First-principles data

| formula | space group | case | functional | remark | result | experimental value |
|---|---|---|---|---|---|---|
| titanium | P6/mmm, No. 191 | - | DFT (PBEsol) | doubtful: the average over energy may be far from the value at the Fermi level itself, and can even change the other way | electronic density of states near the Fermi level (within about 0.2 eV) 0.968 states/eV per atom | - |
| IrO2 | I4/m | - | DFT (r2SCAN) | - | ρ 9.31 g/cm^3; decomposition energy ΔE_d (compound minus competing phases) 151 meV/atom; cohesive energy E_c 5.07 eV/atom; density of states at the Fermi level 0.28 per eV per atom | IrO2 (P42/mnm): density 11.7 g/cm³; IrO2 (tetragonal, P42/mnm): cohesive energy 4.6736 eV per atom (0 K) |
| Th-Ni compound ThNi2 | I41/amd, No. 141 | - | DFT (r2SCAN) | - | ρ 10.67 g/cm^3; decomposition energy ΔE_d (compound minus competing phases) 20 meV/atom; cohesive energy E_c 5.46 eV/atom; density of states at the Fermi level 0.80 per eV per atom | - |
| cubic silver(I) molybdate | - | - | DFT (r2SCAN) | - | ρ 6.21 g/cm^3; decomposition energy ΔE_d (compound minus competing phases) -25 meV/atom; cohesive energy E_c 4.56 eV/atom | density 6.18 g/cm³ |
| wurtzite gallium(III) nitride | P63mc, No. 186 | +1.5% isotropic strain within the (0001) plane | DFT (PBEsol) | - | strain energy 5.745 meV/atom | - |
| MoMnSi (molybdenum manganese silicide) | Cmcm, No. 63 | double counting: fixed, kelvin: 600 | PBEsol+DMFT at 600 K with a fixed double counting | - | spectral weight on magnetic ions normalised to the total at the poorer edge of the DMFT energy gap, assigned 0 if there is no gap or a broad band sets it 0.0 %; mean long-time local moment on manganese in dynamical mean-field theory 1.0 μB | - |
| cubic barium fluoride | Fm-3m, No. 225 | at 7.5 gigapascals | LAK | - | average volume per atom 18 Å3/atom | BaF2 (Fm-3m) at ambient pressure: volume 19.86 Å³/atom (diffraction) |
| KP3Si2 | C2/c, No. 15 | - | r2SCAN+rVV10 with independent particles and HSE06's gap | - | high-frequency dielectric constant ε_∞ in the independent-particle approximation 7.63; polarization-dependent absorption edge shift 0.05 eV; maximum theoretical power conversion efficiency (PCE) of a solar absorber layer 500 nm thick 10.6 %; α at λ = 589 nm 0.12 per μm | - |
| Ca3Rh2Ge3 (calcium rhodium germanide) | Cmcm, No. 63 | - | PBEsol, from the Fermi surface | - | directionally averaged Drude plasma energy 2.74 eV | - |
| orthorhombic barium bromide | Pnma, No. 62 | temperature: 300 | r2SCAN+rVV10 | - | highest principal lattice thermal conductivity (LTC) at 300 K from an r2SCAN phonon BTE calculation 0.67 W/mK; Tr(κ_L)/3 of the isotopically pure material at 300 K (BTE, r2SCAN functional) 0.64 W/mK; four-phonon contribution to the total scattering rate of heat-carrying phonons at 300 K (BTE, r2SCAN) 16 %; phonon mean free path at 50% cumulative lattice thermal conductivity at 300 K (BTE, r2SCAN) 4.6 nm | - |
| F2FeO3Ru | P-1, No. 2 | - | DFT (r2SCAN) | - | decomposition energy ΔE_d (compound minus competing phases) 58 meV/atom | - |
| CN2NbZr2 | P3m1, No. 156 | - | PET-OMAD-S (machine-learned potential) | - | elastic stiffness constant C44 184.5 GPa; Poisson's ratio from the Hill-averaged bulk and shear moduli 0.254; polycrystalline P-wave velocity 7.658 km/s; polycrystalline transverse sound velocity 4.400 km/s; Debye temperature (elastic) 642.9 K | - |
| CuCo6O7 (copper cobalt oxide) | C2/m, No. 12 | - | r2SCAN+U | - | ρ 6.48 g/cm^3 | - |
| BN | F-43m | +1% biaxial strain in the (111) plane, other dimensions held | DFT (r2SCAN) | - | direction-averaged hole mass m_h (harmonic mean) 0.503 m_0; strain energy 3.610 meV/atom; average of the two in-plane principal stresses (tension taken as positive) 10.40 GPa | - |
| Pb2MoWO8 (lead molybdenum tungsten oxide) | I-4, No. 82 | - | DFT (PBE) | - | direction-averaged hole mass m_h (harmonic mean) 1.628 m_0; Voigt–Reuss–Hill shear modulus 23.84 GPa; VRH-averaged elastic modulus E 63.91 GPa; largest normal-mode wavenumber at the simulation cell's Brillouin-zone center 891.2 cm^-1; Poisson's ratio from the Hill-averaged bulk and shear moduli 0.340; polycrystalline P-wave velocity 3.677 km/s | - |
| 3C polytype of SiC containing 10^17 Al dopant atoms/cm³ after growth at 1600 °C with anion share 0 | - | - | VASP (PBEsol) | - | log10 of the p-type carrier density in 1/cm³ 16.97; decimal logarithm of the compensation charge density in cm⁻³ 15.15; thermodynamic supersaturation -0.948 eV | - |
| Po7Rb2Sn2 | P4/mbm, No. 127 | - | r2SCAN+rVV10 | - | ΔE_f -0.4 eV/atom | - |
| BaSrMg2S4 | Cm | - | DFT (r2SCAN) | - | theoretical minimum vertical gap between the valence and conduction bands 3.13 eV | - |
| NaZr3P4 (sodium zirconium phosphide) | R-3m, No. 166 | - | DFT (r2SCAN) | - | ρ 4.36 g/cm^3; decomposition energy ΔE_d (compound minus competing phases) 45 meV/atom; cohesive energy E_c 5.21 eV/atom; density of states at the Fermi level 0.26 per eV per atom | - |
| Mn2SnS4 (manganese tin sulfide) | Cmmm, No. 65 | transition: Néel | r2SCAN fit to orders, Monte Carlo | - | antiferromagnetic ordering temperature T_N by total-energy mapping 212 K | Néel temperature 152 K (by magnetic measurements) |
| zinc molybdate | F-43m, No. 216 | - | DFT (r2SCAN) | - | ρ 2.45 g/cm^3; cohesive energy E_c 5.02 eV/atom | ZnMoO4 (P-1): density 4.34 g/cm³ |
| H2NTi2 | P-3m1, No. 164 | - | DFT (r2SCAN) | - | ΔE_f -1.1 eV/atom | - |
| HN3OSi3 | P21, No. 4 | - | DFT (r2SCAN) | - | magnetic moment per atom 0.0 μB per atom | - |
| Fe-Rh-Pd-Ni compound FeRhPdNi | Pmmm, No. 47 | - | LAK | - | magnetic moment per atom 1.3 μB per atom | - |
| AlB2-type TiB2 | P6/mmm | at 2.5 GPa | DFT (PBEsol) | - | average volume per atom 8 Å3/atom | TiB2 (P6/mmm) at ambient pressure: volume 8.59 Å³/atom (diffraction) |
| zinc-blende gallium antimonide | - | -1% isotropic strain within the (110) plane | DFT (PBEsol) | - | bulk elastic modulus 55 GPa | unstrained GaSb (zincblende, F-43m): bulk modulus 57 GPa |
| tetragonal thallium monosulfide | I4/mcm, No. 140 | - | DFT (r2SCAN) | - | electronic relative permittivity ε_el provided to AMSET 8.5; electron deformation potential 1.1 eV; AMSET electron mobility along the second-best axis at 300 K 34 cm²/Vs | - |
| CsCl-type HfRu | - | - | DFT (PBE) | - | elastic stiffness constant C44 76.82 GPa; Poisson's ratio from the Hill-averaged bulk and shear moduli 0.287; polycrystalline P-wave velocity 4.855 km/s; polycrystalline transverse sound velocity 2.654 km/s; Debye temperature (elastic) 342.8 K | - |
| Y2SnSe (yttrium tin selenide) | R-3m, No. 166 | - | DFT (r2SCAN) | - | α_sol (flat surface) 59 %; Q_LSP (−ε′/ε″) at 633 nm 0.00; power reflection coefficient at 633 nm 40 %; T_vis (daylight, 10 nm thick film) 37 %; 633 nm reflectivity contrast between light polarizations 8 points; average interband ε_2 from 800 to 2500 nm 13.8 | - |
| ThFeP (thorium iron phosphide) | I41md, No. 109 | - | DFT (r2SCAN) | - | average volume per atom 19 Å3/atom | - |
| AlCrV2O6 | R3 | - | r2SCAN+U | - | magnetic moment per atom 0.0 μB per atom | - |
| BeZnSe2 (beryllium zinc selenide) | R3m, No. 160 | +1.5% isotropic strain within the (0001) plane | PET-MAD-S 1.6 (machine-learned potential) | - | average volume per atom 20 Å3/atom | - |